DFT results

MgV2O2(PO4)2 in P1 by r²SCAN+U => shear modulus G 59.1 GPa, Young's modulus of elasticity 150 GPa, Poisson's ratio 0.27, density 3.40 g/cm³, bulk modulus of elasticity 109 GPa, universal anisotropic index 0.55
gallium monoselenide in C2/m by r²SCAN+rVV10 => shear modulus G 15.0 GPa, Young's modulus of elasticity 37.3 GPa, Poisson's ratio 0.24, density 4.94 g/cm³, bulk modulus of elasticity 12.1 GPa, universal anisotropic index 13 [observed: GaSe (P-6m2): bulk modulus = 35.5 GPa (synchrotron X-ray diffraction in a diamond anvil cell); GaSe (phase not stated): density = 5.03 g/cm³ (298 K)]
LaCuAu4Al2 in R-3m by r²SCAN => shear modulus G 36.7 GPa, Young's modulus of elasticity 99.1 GPa, Poisson's ratio 0.35, density 11.4 g/cm³, bulk modulus of elasticity 109 GPa, universal anisotropic index 1.4
Y2GaSi2 in Immm by r²SCAN => shear modulus G 53 GPa, Young's modulus of elasticity 132 GPa
BaAuIn2Ga in I4mm by r²SCAN => shear modulus G 30.1 GPa, Young's modulus of elasticity 76.7 GPa, Poisson's ratio 0.27, density 8.15 g/cm³, bulk modulus of elasticity 55.9 GPa, universal anisotropic index 0.31
Ni2PtSe4 in P-1 by r²SCAN => shear modulus G 36.3 GPa, Young's modulus of elasticity 95.5 GPa, Poisson's ratio 0.31, density 8.14 g/cm³, bulk modulus of elasticity 80.7 GPa, universal anisotropic index 1.1
Ge3As2P in C2/m by r²SCAN+rVV10 => shear modulus G 25.7 GPa, Young's modulus of elasticity 61.7 GPa, Poisson's ratio 0.20, density 4.83 g/cm³, bulk modulus of elasticity 23.1 GPa, universal anisotropic index 4.0
CoAs2O4 in P4_2/m by r²SCAN+U => shear modulus G 26.7 GPa, Young's modulus of elasticity 70.6 GPa, Poisson's ratio 0.32, density 4.56 g/cm³, bulk modulus of elasticity 65.1 GPa, universal anisotropic index 3.6
BaNi3Ga2 in P6/mmm by r²SCAN => shear modulus G 44.8 GPa, Young's modulus of elasticity 117 GPa, Poisson's ratio 0.30, density 7.58 g/cm³, bulk modulus of elasticity 97.5 GPa, universal anisotropic index 0.08
CaNiF4 in C2/c by r²SCAN+U => shear modulus G 40.4 GPa, Young's modulus of elasticity 105 GPa, Poisson's ratio 0.30, density 3.90 g/cm³, bulk modulus of elasticity 84.6 GPa, universal anisotropic index 0.15
Zr6TiIn in P4/mmm by r²SCAN => shear modulus G 39.0 GPa, Young's modulus of elasticity 103 GPa, Poisson's ratio 0.32, density 6.63 g/cm³, bulk modulus of elasticity 96.0 GPa, universal anisotropic index 1.4
(NH4)2Cu(C2O4)2 in P21/c by r²SCAN+rVV10 => shear modulus G 11 GPa, Young's modulus of elasticity 29 GPa
Mo2Re2H3 in P3m1 by r²SCAN => shear modulus G 125 GPa, Young's modulus of elasticity 327 GPa
WMo3Se2S6 in P-6m2 by r²SCAN+rVV10 => shear modulus G 39.4 GPa, Young's modulus of elasticity 96.0 GPa, Poisson's ratio 0.22, density 6.09 g/cm³, bulk modulus of elasticity 40.3 GPa, universal anisotropic index 5.3
δ-tungsten mononitride in P-6m2 by r²SCAN => shear modulus G 177 GPa, Young's modulus of elasticity 463 GPa [observed: WN (phase not stated): Young's modulus = 390 GPa (single crystal)]
Sr2MnSnSe5 in Cmc2_1 by r²SCAN+rVV10 => shear modulus G 18.5 GPa, Young's modulus of elasticity 47.9 GPa, Poisson's ratio 0.30, density 5.17 g/cm³, bulk modulus of elasticity 37.6 GPa, universal anisotropic index 0.86
SrPd2Ag4 in I4/mmm by r²SCAN => shear modulus G 28.5 GPa, Young's modulus of elasticity 77.5 GPa, Poisson's ratio 0.36, density 9.05 g/cm³, bulk modulus of elasticity 92.5 GPa, universal anisotropic index 1.5
CoTe in P4/nmm by r²SCAN+rVV10 => shear modulus G 23.6 GPa, Young's modulus of elasticity 56.5 GPa, Poisson's ratio 0.20, density 7.04 g/cm³, bulk modulus of elasticity 30.2 GPa, universal anisotropic index 0.55 [observed: CoTe (B8, P63/mmc): density = 8.77 g/cm³]
Ca3Ag7Zn4 in C2/m by r²SCAN => shear modulus G 22.0 GPa, Young's modulus of elasticity 59.4 GPa, Poisson's ratio 0.35, density 6.74 g/cm³, bulk modulus of elasticity 66.7 GPa, universal anisotropic index 0.36
AgCd2InSe4 in I-42m by r²SCAN+rVV10 => shear modulus G 13 GPa, Young's modulus of elasticity 37 GPa
CoRuAl2 in P4/mmm by r²SCAN => shear modulus G 126 GPa, Young's modulus of elasticity 306 GPa, Poisson's ratio 0.21, density 7.13 g/cm³, bulk modulus of elasticity 175 GPa
Y6In2C in Fm-3m by r²SCAN => shear modulus G 44 GPa, Young's modulus of elasticity 106 GPa
AgAlTeSe in Cc by r²SCAN => shear modulus G 18 GPa, Young's modulus of elasticity 48 GPa
ScMn6Ge6 in P6/mmm by r²SCAN => shear modulus G 101 GPa, Young's modulus of elasticity 244 GPa